ScTiO3 (space group R-3c) by DFT (PBEsol) -> volume 10.7 Å3/atom
NaV2O5 (space group Pmmn) by r2SCAN+rVV10 -> volume 11.8 Å3/atom [experiment: volume = 12.25 Å³/atom (295 K, diffraction)]
LaIn3 (space group Pm-3m) by DFT (PBEsol) -> DOS near EF (about ±0.2 eV) 0.495 states/eV per atom, intraband plasma frequency ωp (isotropic average) 5.825 eV, mean ρ0 × λ over crystal directions 11.81 10⁻¹⁶ Ω m²
anti-Ruddlesden-Popper Ca4Sb2O by DFT (PBE) -> ρ_calc 3.85 g cm⁻³, energy above the convex hull of competing phases -80 meV per atom, atomisation energy per atom 3.94 eV/atom
GdZn2 (space group Imma) by r2SCAN meta-GGA -> volume 20.1 Å3/atom
L12 TiIr3 by r2SCAN meta-GGA -> ρ_calc 18.16 g cm⁻³, atomisation energy per atom 7.30 eV/atom, density of states at the Fermi level 0.67 per eV per atom
BaMg4Si2H2 (space group P4_2/mnm) by r2SCAN meta-GGA -> heat of formation -0.28 eV/atom
Sc2AlTe2Br5 (space group C2/m) by r2SCAN+D4 -> ρ_calc 4.00 g cm⁻³, energy above the convex hull of competing phases 83 meV per atom
alpha-lithium oxide, biaxially strained by -2% in the (001) plane by DFT (PBEsol) -> elastic strain energy 4.691 meV per atom, average in-plane normal stress (+ tensile, − compressive) -4.867 GPa
3R-copper aluminum oxide, temperature: 300, bands: hse06, carriers: holes, doping: 19 by phonons at Γ and the response to a field (r2SCAN) -> low-frequency dielectric constant used as input to AMSET 9.0, effective polar optical phonon energy 81 meV
Sr3HfSn2O9 (space group P4/mmm) by r2SCAN meta-GGA -> electron band mass 0.28 m₀
NaSnN (space group P6_3mc) by rev-vdW-DF2 -> volume 17.8 Å3/atom [experiment: volume = 17.44 Å³/atom (220 K, diffraction)]
Ca2LaP2 (space group P-3m1) by r2SCAN+rVV10 -> volume 32.0 Å3/atom
BaAs4O6Te (space group P6/mmm) by HSE06 hybrid DFT -> calculated minimum direct band gap 2.16 eV
lithium thiophosphate (space group I-42m), neutral P on the S site, 32-atom simulation cell, with respect to the elemental phases by r2SCAN meta-GGA -> formation energy 2.65 eV
Ba2PI (space group R-3m) by DFT (PBEsol) (remark: doubtful) -> average high-frequency dielectric constant 6.144, static refractive index n(0) averaged over directions 2.479